DFT results

HSE predicts that hexagonal Ca2CuAuAs2 (space group P-6m2) has a theoretical band gap Eg of 0.00 eV.
HSE predicts that Cs2KCrBr6 (space group Fm-3m) has a theoretical band gap Eg of 3.20 eV.
r²SCAN predicts that orthorhombic Zr7In3N2 (space group Cmmm) has a bulk modulus B of 131 GPa.
r²SCAN+rVV10 predicts that trigonal NaAl2GeAs (space group P3m1) (temperature: 300) has a largest principal value of the r2SCAN BTE lattice thermal conductivity tensor at 300 K of 7.70 W/m-K, a κL (avg., isotopically pure, 300 K, r2SCAN-BTE) of 5.71 W/m-K, a four-phonon contribution to the total scattering rate of heat-carrying phonons at 300 K (BTE, r2SCAN) of 11.8 %, a r2SCAN BTE mean free path Λ50 at 50% thermal conductivity accumulation at 300 K of 26.2 nm, a lattice thermal conductivity κa at 300 K from r2SCAN BTE calculations of 7.70 W/m-K and a component of the lattice thermal conductivity tensor along b at 300 K (DFT-r2SCAN, BTE) of 7.70 W/m-K.
r²SCAN predicts that the 193Ir Mössbauer spectrum of Sr3Ir2In3 (space group C2/m) has an isomeric shift of iridium referred to Ir metal of 0.96 mm/s.
r²SCAN with HSE06 band edges gives a Ni substitutional on Zn (NiZn) in monoclinic Cu2ZnSiTeS3 (space group Cm) (in the growth regime where the defect forms most readily) (remark: further charges may be stable) an energy of formation for net charge 0 with the electron chemical potential at the VBM of 0.77 eV, an energy of formation for net charge -1 with the electron chemical potential at the VBM of 1.75 eV and an energy of formation for net charge -2 with the electron chemical potential at the VBM of 3.88 eV.
r²SCAN predicts that monoclinic La4RhSi (space group C2/c) has an orbital-resolved DOS at EF for La 5d (eV⁻¹ per La atom) of 0.76, an orbital-resolved DOS at EF for La 4f (eV⁻¹ per La atom) of 0.083, an orbital-resolved DOS at EF for Rh 4d (eV⁻¹ per Rh atom) of 0.22 and an orbital-resolved DOS at EF for Si 3p (eV⁻¹ per Si atom) of 0.24.
r²SCAN predicts that tetragonal Sr2Bi2Ti2OF2 (space group I4/mmm) has a d ln M/d ln V of 1.34 and a B of 64.4 GPa.
r²SCAN predicts that cubic CuZnCr4S8 (space group F-43m) (600 K) has a frequency below which phonons contribute 50% of κL in 100 nm grains of 72 cm-1 and a frequency below which phonons contribute 90% of κL in 100 nm grains of 165 cm-1.
r²SCAN+U predicts that trigonal CuMnAsO6 (space group P-31c) has a bulk modulus B of 176 GPa.
HLE17 predicts that SrPd2Si2 (space group P4/nmm) (+3.38% shear strain between [001] and [110]) has a density of electronic states g(E) within roughly 0.2 eV on either side of the Fermi level of 0.454 states/eV per atom.
r²SCAN gives tetragonal ScTiGa6 (space group P4/mmm) a bulk modulus B of 94 GPa.
r²SCAN gives Sc2ZrZnN (space group P4/mmm) an elastic stiffness constant C11 of 253 GPa, an elastic stiffness constant C12 of 55.1 GPa, an elastic stiffness constant C13 of 55.4 GPa, an elastic stiffness constant C33 of 302 GPa, an elastic stiffness constant C44 of 87.7 GPa and an elastic stiffness constant C66 of 93.5 GPa.
r²SCAN gives orthorhombic NiSiTe (space group Pca2_1) a √⟨u_a²⟩ of Te at 298 K of 0.068 Å, a r.m.s. amplitude of vibration of tellurium parallel to the b axis at 298 K of 0.074 Å and an rms displacement of Te along c at 298 K of 0.067 Å.
HISS gives orthorhombic CN (space group Pnnm) (biaxially strained by -1.5% in the (010) plane) a lowest zone-center optical phonon frequency (negative if imaginary) of 337.9 cm-1.
r²SCAN predicts that a (001)-oriented surface of monoclinic V4W5 (space group C2/m) (6.5 Å slab) has a surface energy γ of 3.86 J/m2.
DD-r²SCANH+SOC predicts that monoclinic Ga4Al2P3Sb3 (space group Cm) has a theoretical widest DOS gap near the Fermi level EF of 1.165 eV and a theoretical occupied-unoccupied gap of 1.165 eV.
r²SCAN + spin-orbit coupling gives holes in La2YScO6 (space group P21/c) a 300 K Seebeck coefficient when doped to 1e+18 carriers per cubic centimeter of 728 uV/K, a 300 K Seebeck coefficient when doped to 1e+19 carriers per cubic centimeter of 529 uV/K, a 300 K Seebeck coefficient when doped to 1e+20 carriers per cubic centimeter of 333 uV/K and a 300 K Seebeck coefficient when doped to 1e+21 carriers per cubic centimeter of 152 uV/K.
r²SCAN+rVV10 with HSE06 band edges predicts that a V (110)/HfO2 (−111) (baddeleyite structure) stack has a Schottky barrier Φn of 1.66 eV.
r²SCAN with HSE06 band edges gives O on the Cl site (OCl) in monoclinic Tm4O4(BO3)Cl (space group P2_1/c) a 0–0 transition energy for electron capture starting from charge state 0 of 4.77 eV, a dFC (electron capture, initial charge state 0) of 1.69 eV, an average vibrational quantum for electron capture by a centre of charge 0 of 50 meV, a lower-bound estimate of the Huang–Rhys parameter S for electron trapping in charge state 0 of 34.0, a classical ΔEb for nonradiative electron capture at charge 0 of 1.40 eV and an emission peak energy for radiative electron capture in charge state 0 of 3.08 eV.
r²SCAN+rVV10 predicts that TlInZrBr6 (space group P-31c) has a Br quadrupolar coupling constant CQ (absolute value) of 89.5 MHz and a highest-frequency Br NQR line of 51.4 MHz.
r²SCAN predicts that Sr4RhTaO8 (space group Cmmm) has an electron Fröhlich coupling constant of 2.05, a polaron binding energy E_pol (electron) of 121 meV, a hole Fröhlich coupling constant of 4.03, a polaronic binding energy of a hole of 244 meV and a mean polar LO phonon energy of 56 meV.
GGA-PBEsol gives FeB-type MnB (space group Pnma) a ρ of 6.639 g cm⁻³, an average nearest-neighbour interatomic distance of 1.995 Å, a lattice constant a of 4.608 Å, a lattice constant b of 2.548 Å, a c of 5.602 Å and a mean bond length between the B site and its 8 nearest neighbours of 2.077 Å. Experimentally, it has a density of 6.2 g/cm³ (288 K) and a = 5.56, b = 2.977, c = 4.145 Å (diffraction, on the paper's own axes).
HSE06 + spin-orbit coupling gives monoclinic ordered WSe0.5S1.5 (space group Pm) an intrinsic conductivity normalised by the scattering time τ along the axis of highest σ at 900 K of 0.0013 ×10¹⁸ per Ω m s, an electrical conductivity divided by relaxation time (undoped, second-best conducting axis, 900 K) of 0.0013 ×10¹⁸ per Ω m s and a σ/τ (no doping, third principal direction, T = 900 K) of 0.00096 ×10¹⁸ per Ω m s.
GGA-PBEsol gives monoclinic Fe6PtPd (space group C2/m) (ordered, space group P4/mmm) a net magnetization of 2.06 μB/atom.
r²SCAN+DMFT at 600 K, paramagnetic, with an assumed rate for phonons predicts that tetragonal Sm2MnN2 (space group I4/mmm) (double counting: following, bands: r2scan, kelvin: 600) has a DMFT resistivity at 600 K of 158 μΩ-cm and a Seebeck coefficient S at T = 600 K from dynamical mean-field theory of 18 uV/K.
r²SCAN predicts that orthorhombic Ca2Pd4Ga3 (space group Cmce) has a Pd 4d orbital occupancy per atom of 9.4, an occupied Pd 4d band center relative to the Fermi level of -3.39 eV, a Ga 4s orbital occupancy per atom of 1.3, an occupied Ga 4s band center relative to the Fermi level of -6.74 eV, a Ga 4p orbital occupancy per atom of 2.4 and an occupied Ga 4p band center relative to the Fermi level of -3.01 eV.
r²SCAN predicts that triclinic Ag9Si2O8(NO3) (space group P1) has a bulk modulus B of 78 GPa.
r²SCAN+rVV10 gives monoclinic PdPuCl6 (space group C2/m) a net magnetization of 0.00 μB/atom.
HSE gives a (001)-oriented surface of orthorhombic ordered ZrSe0.5S1.5 (space group Pmn2_1) (Se-terminated, with S beneath, from the bulk band edges) an E_vac − E_VBM of 6.73 eV. Experimentally, ZrSe0.5S1.5 (alloy, P-3m1) has a surface ionisation energy of 6.74 eV ((001) face, photoemission threshold).
GAM predicts that orthorhombic CuMnSnSe4 (space group Imma) has a density of electronic states g(E) within roughly 0.4 eV on either side of the Fermi level of 0.321 states/eV per atom, an electron spin polarization in an energy window around EF of 39.99 % and a largest local magnetic moment (spin contribution) of 3.800 μB.
r²SCAN predicts that Na3ScPu2S6 (space group C2/m) has an average Na Bader charge of 0.87 e, an average Sc Bader charge of 1.89 e, an average Pu Bader charge of 1.82 e and an average S Bader charge of -1.35 e.